{"compound": "BaPd3Sb2", "space_group": "C2/m, #12", "method": "r2SCAN+rVV10, from the optical spectrum", "Drude plasma energy ħω_p [eV]": 3.40}
{"compound": "SiC2", "space_group": "Pbam", "method": "r2SCAN+rVV10, from the optical spectrum", "Drude plasma energy ħω_p [eV]": 3.23}
{"compound": "Nb2B3", "space_group": "Cmcm, #63", "method": "r2SCAN, from the optical spectrum", "Drude plasma energy ħω_p [eV]": 5.66}
{"compound": "Ba4Bi3SnO12", "space_group": "Im-3m, #229", "method": "r2SCAN, from the optical spectrum", "Drude plasma energy ħω_p [eV]": 2.79}
{"compound": "Hf4GaC2", "space_group": "Cmcm", "method": "r2SCAN, from the optical spectrum", "Drude plasma energy ħω_p [eV]": 3.69}
{"compound": "covellite copper(II) sulfide", "method": "r2SCAN, from the optical spectrum", "Drude plasma energy ħω_p [eV]": 3.42, "measured": "CuS (P63/mmc): plasma energy = 4.5 eV (nanostructure, Drude fit)"}
{"compound": "Ca2Y3Zn2N5", "space_group": "I4/mmm, #139", "method": "r2SCAN, from the optical spectrum", "Drude plasma energy ħω_p [eV]": 2.85}
{"compound": "La8Ti2Nb2W12O51", "space_group": "P-3, #147", "system": "wavelength: 633, thickness: 10", "method": "r2SCAN, from the optical spectrum", "Drude plasma energy ħω_p [eV]": 2.60}